Compound & Space group & Case & Theory & Remark & Result & experiment \\
\hline
(001)-oriented IrGe$_{4}$ surface & Ccce & 5.7 Å thick film & HSEsol & doubtful: it includes the strain energy of another functional's geometry & surface energy 1.1 J/m² & - \\
baddeleyite-type HfO$_{2}$ & - & Mg–Mg complex (Mg$_\text{Hf}$–Mg$_\text{Hf}$) & DFT (r2SCAN) & Mg_Hf–Mg_Hf(-4) may not be converged & transition level above valence band (-2/-4) 1.14 eV & - \\
Cd$_{4}$Pb$_{2}$Se$_{3}$STe$_{2}$ & C2 & - & DFT (r2SCAN) & - & lowest optical phonon at the zone centre (negative if imaginary) 16.60 cm⁻¹ & - \\
gamma-TaON & - & C substitutional on O (C$_\text{O}$), Wyckoff position 4i (0.36, 0, 0.79) & r2SCAN with HSE06 band edges & further charges may be stable & zero phonon line (hole capture at charge -2) 1.73 eV; relaxation energy (hole capture at charge -2) 0.74 eV; mean phonon energy (hole capture at charge -2) 56 meV; lower bound on the Huang Rhys factor (hole capture at charge -2) 13.3; classical barrier to nonradiative capture (hole capture at charge -2) 0.33 eV; emission peak if radiative (hole capture at charge -2) 0.99 eV & - \\
MnHfTiO6 & P42nm & - & r2SCAN+U & - & formation energy -3.0 eV per atom & - \\
CaLaAg & I4mm & in the CaLaZn lattice & DFT (PBEsol) & - & elastic constant C13 30.29 GPa; elastic constant C33 49.91 GPa; elastic constant C44 23.62 GPa; Poisson's ratio (Hill average) 0.294; longitudinal speed of sound in a polycrystal 3.327 km/s; transverse speed of sound in a polycrystal 1.798 km/s & - \\
a-La$_{40}$O$_{60}$ (at.%) & - & Ba substitutional on La (Ba$_\text{La}$), arithmetic mean over sites & DFT (r2SCAN) & the same calculation in HSE06 failed its lab check; a learned potential made the glass & transition level above valence band (0/-1) 0.27 eV & - \\
PbPdIO$_{6}$ & C2 & - & r2SCAN shifted to the HSE06 gap & - & refractive index at long wavelengths 2.32; electronic permittivity 5.38; refractive index at 589 nm 2.71; birefringence at long wavelengths 0.199; birefringence at 589 nm 0.458; onset of direct absorption at 1 per μm 2.17 eV & - \\
ScInAu$_{2}$O$_{6}$ & P2/m & - & DFT (r2SCAN) & - & lowest optical phonon at the zone centre (negative if imaginary) 76.44 cm⁻¹ & - \\
CoV$_{2}$O$_{6}$ & P2$_{1}$/c & - & r2SCAN+U & - & net magnetic moment 0.0 μB per atom & CoV2O6 (P-1): saturation moment per atom 0.3222 μB (powder, in a saturating field, 2 K, magnetisation isotherm) \\
amorphous As47Ge13Se40 & - & - & r2SCAN+rVV10 & a learned potential made the glass & mean Born charge (As) 0.50 e; mean Born charge (Ge) 2.24 e; mean Born charge (Se) -1.31 e & - \\
YNiIn$_{2}$ & Cmcm & - & r2SCAN+rVV10 & - & volume 20 Å³ per atom & volume 20.52 Å³/atom (diffraction) \\
Y2PtGe & P21/m & - & DFT (r2SCAN) & - & reflectance (450 nm) 41 %; reflectance (550 nm) 52 %; reflectance (633 nm) 52 %; reflectance (650 nm) 52 % & - \\
Ba2InTaO6 & Fm-3m & (110) surface, ending in 2 O over Ba2InTaO2, from the bulk band edges & hybrid DFT (HSE06) & - & surface ionization energy 7.0 eV & - \\
Nb$_{3}$MoGa & Imma & - & DFT (r2SCAN) & - & resistivity times mean free path along worst axis 26.5 ×10⁻¹⁶ Ω m² & - \\
Cu2CdSiS4 & P21/m & (001) surface & r2SCAN+rVV10 & - & surface energy 0.3 J/m² & - \\
Na3CuO2 & Ibam & - & r2SCAN shifted to the HSE06 gap & - & refractive index at long wavelengths 1.84; electronic permittivity 3.37; refractive index at 589 nm 1.91; birefringence at long wavelengths 0.039; birefringence at 589 nm 0.050; onset of direct absorption at 1 per μm 3.34 eV & - \\
Co$_{4}$SnS$_{8}$ & F$\bar{4}$3m & at a temperature of 600 K & DFT (r2SCAN) & - & cubic forces at classical thermal displacements percent of harmonic 21; four phonon percent of heat carrying phonons scattering 5; tunnelling percent of conductivity 3 & - \\
TaFe2Ir & P4/mmm & - & DFT (r2SCAN) & - & permittivity at 633 nm (ε1) 1.0; permittivity at 633 nm (ε2) 28 & - \\
La2NiZn & Amm2 & - & DFT (PBEsol) & - & volume 24 Å³ per atom & - \\
Cd$_{4}$Te$_{3}$Se & P$\bar{4}$3m & Se self-interstitial (Se$_\text{i}$) & hybrid DFT (HSE06) & further charges may be stable & transition level above valence band (+2/0) 0.11 eV; transition level below conduction band (+2/0) 1.34 eV & - \\
U(HPO$_{3}$)$_{2}$ & P$\bar{3}$m1 & - & r2SCAN+rVV10 & - & exfoliation energy 16.8 meV/Å²; exfoliation energy 44 meV/atom; layer ionisation energy 4.34 eV & - \\
TiMnCoSi & F$\bar{4}$3m & - & DFT (r2SCAN) & without LO-TO splitting & highest zone-center phonon frequency 345 cm⁻¹ & - \\
alpha-SrAl$_{2}$O$_{4}$ & - & Pr substitutional on Sr (Pr$_\text{Sr}$), 2a position (0.2, 0, 0.03), optimal growth conditions for forming this defect & r2SCAN with HSE06 band edges & further charges may be stable & formation energy with Fermi level at valence band top (charge +1) -3.99 eV; formation energy with Fermi level at valence band top (charge 0) 1.06 eV; formation energy with Fermi level at valence band top (charge -1) 7.97 eV & - \\
Y$_{2}$ZnSe & Cmcm & - & DFT (r2SCAN) & - & plasma frequency 3.16 eV; rms Fermi velocity 3.70 ×10⁵ m/s; resistivity times mean free path 20.2 ×10⁻¹⁶ Ω m²; lowest plasma frequency 2.59 eV; highest plasma frequency 3.48 eV; resistivity times mean free path along best axis 18.0 ×10⁻¹⁶ Ω m² & - \\
SrGeSe$_{3}$ & C2/m & - & r2SCAN+rVV10 & - & gap slope with pressure -1.4 meV/GPa; computed gap slope with log volume 0.05 eV; computed least direct gap slope with log volume 0.89 eV; hydrostatic bulk modulus 33.0 GPa & - \\
Ba$_{3}$In & P6$_{3}$/mmc & - & DFT (r2SCAN) & - & absorption of a small sphere in water (400 to 700 nm) 24 μm²/μm³; absorption of a small sphere in water (700 to 1350 nm) 7.1 μm²/μm³ & - \\
Mg$_{2}$CdZnS$_{4}$ & P$\bar{4}$2m & - & r2SCAN+D3(BJ)-ATM & without LO-TO splitting & highest zone-center phonon frequency 356 cm⁻¹ & - \\
Pd$_{3}$Pb/InAlAs$_{2}$ (001) metal-semiconductor junction & - & - & DFT (r2SCAN) & - & interface energy 0.32 J/m² & - \\
ZnV$_{2}$O$_{6}$ & Pbcn & O-site vacancy (v$_\text{O}$), Wyckoff 8d, x = 0.08, y = 0.12, z = 0.6 & r2SCAN with HSE06 band edges & further charges may be stable & unpaired electrons (charge +2) 0.00; unpaired electrons (charge +1) 1 & - \\
YPd2Ge & Pnma & - & DFT (r2SCAN) & - & states at the Fermi level 0.34 per eV per atom & - \\
PbCu$_{2}$Ge$_{2}$O$_{7}$ & Cmcm & - & r2SCAN+U & - & bulk modulus 54 GPa & - \\